Simulation summary

1. ZrBeB [P63/mmc]: r2SCAN+rVV10 atomic volume 11.7 Å³ per atom
2. zinc-blende CdSe, +1.6% biaxial strain in the (001) plane, other dimensions held: vdW-DF-cx strain energy per atom 4.020 meV atom⁻¹, direction-averaged in-plane stress σ_ip (positive for tension) 1.586 GPa
3. InGeSe₃ [R3̄]: r2SCAN+rVV10 crystallographic density D_x 5.52 g/cc, ΔE vs. competing phases -44 meV atom⁻¹, cohesive energy of the solid 3.48 eV/atom
4. ZrOsP [P-62m]: r²SCAN formation enthalpy -1.01 eV/atom
5. BaSr₂BN₃ [P4/mmm]: r2SCAN+rVV10 crystallographic density D_x 4.61 g/cc, ΔE vs. competing phases 63 meV atom⁻¹, cohesive energy of the solid 4.90 eV/atom
6. zinc-blende AlP [F-43m]: GGA-PBEsol Hill-averaged shear modulus G_H 45.79 GPa, aggregate Young's modulus Y (VRH) 116.9 GPa, C11 128.0 GPa, C12 66.39 GPa, C44 59.70 GPa, Γ-point frequency of the computational cell's topmost phonon branch 434.0 cm⁻¹
7. rock-salt SrTe [Fm-3m]: r2SCAN+rVV10 atomic volume 37.0 Å³ per atom
8. hcp Re [P63/mmc], +2.4% biaxial strain in the (0001) plane: revPBE density of states within about 0.2 eV of the Fermi energy 0.920 states/eV per atom
9. zinc-blende CdTe [F-43m], +1.2% biaxial strain in the (001) plane: r²SCAN average electron effective mass 0.09 m_0; vs experiment: unstrained CdTe (F-43m): electron mass 0.11 m_e (density-of-states)
10. SrZnOS [P6₃mc]: GGA-PBE crystallographic density D_x 4.25 g/cc, ΔE vs. competing phases -43 meV atom⁻¹, cohesive energy of the solid 4.06 eV/atom
11. Hf₃TiN₄ [Pm3̄m]: GGA-PBEsol crystallographic density D_x 12.16 g/cc, mean nearest-neighbor separation 2.218 Å, a 4.436 Å, average distance from Ti to its 6 nearest neighbors 2.218 Å, average distance from Hf to its 6 nearest neighbors 2.218 Å
12. CsCl-type MgAg: r²SCAN (remark: without LO-TO splitting) ω_max(Γ) 205 cm⁻¹
13. La₄BiAuO₄ [Cmmm]: GGA-PBE atomic volume 22.7 Å³ per atom
14. K₂CrTiN₄ [I4̄]: GGA-PBE computed energy band gap 0.76 eV
15. SiSn [P6̄m2], -2.4% biaxial strain in the (0001) plane: PBE0 computed E_g (direct) 1.777 eV
16. YHg₂Tl [P4/mmm]: r²SCAN atomic volume 24.5 Å³ per atom
17. α-Li₂O, +2.4% biaxial strain in the (111) plane, other dimensions held: GGA-PBEsol strain energy per atom 4.657 meV atom⁻¹, direction-averaged in-plane stress σ_ip (positive for tension) 4.412 GPa
18. zinc-blende ZnS [F-43m], +1.5% uniaxial strain along [001]: GGA-PBEsol frequency of the lowest Γ-point optical mode (negative values denote imaginary frequencies) 277.7 cm⁻¹, average κ_L at 300 K 40.64 W/(m K), κ_L (⊥ c, 300 K) 40.19 W/(m K), c-axis phonon thermal conductivity κ_ph at T = 300 K 41.53 W/(m K), κ_l,avg (300 K, no isotope scattering) 46.68 W/(m K); vs experiment: unstrained ZnS (F-43m): thermal conductivity 27 W/(m K) (m-ZnS grade), thermal conductivity 27 W/(m K) (300 K); unstrained ZnS (cubic, F-43m): thermal conductivity 27 W/(m K) (300 K)
19. TaTiMo [P3m1]: r²SCAN frequency of the lowest Γ-point optical mode (negative values denote imaginary frequencies) 162.2 cm⁻¹
20. Li₂AgSn₂ [I4₁/amd]: r²SCAN crystallographic density D_x 5.53 g/cc, ΔE vs. competing phases 171 meV atom⁻¹, cohesive energy of the solid 2.66 eV/atom, DOS(E_F) 0.31 per eV per atom
21. PNbO₄ [Cmmm]: GGA-PBEsol computed energy band gap 0.00 eV
22. BaAl2 [P4/nmm]: GGA-PBE formation enthalpy -0.26 eV/atom
23. BaPt₂Bi₂ [I4/mmm], wavelength: 633, thickness: 10: GGA-PBEsol spectrally averaged (400–700 nm) volume-normalised absorption of a small nanosphere in water 20.2 μm² per μm³, spectrally averaged (700–1350 nm) volume-normalised absorption of a small nanosphere in water 5.2 μm² per μm³, average interband ε_2 from 800 to 2500 nm 16.5
24. KLaCo₂O₆ [C2/c]: r²SCAN formation enthalpy -1.83 eV/atom
25. LiSc₄Ru₃ [P4/mmm]: r²SCAN crystallographic density D_x 5.60 g/cc, cohesive energy of the solid 5.06 eV/atom, DOS(E_F) 0.56 per eV per atom
26. AgRuF8 [C2]: GGA-PBE maximum local magnetic moment 1.44 μB, magnetic polarization J 0.00 T, E(lowest non-FM order) − E(FM) -2 meV per magnetic atom
27. Li₂PtF₆(001) surface [P4₂/mnm], 18.3 Å film: GGA-PBEsol surface energy σ 0.32 J/m^2
28. LaO(OH) [Pmn2₁]: optB86b-vdW atomic volume 13.1 Å³ per atom
29. CsCuMgSe₂ [I4̄m2]: HSE computed minimum direct band gap 2.62 eV, crystallographic density D_x 4.69 g/cc
30. Ta2Nb4AsP5 [Imm2]: LDA computed occupied-unoccupied gap 0.000 eV
31. Li₂Ge₄O₉ [Pca2₁]: HSE computed minimum direct band gap 4.89 eV
32. CSiGe2 [P-4m2]: LDA density of states within about 0.2 eV of the Fermi energy 0.067 states/eV per atom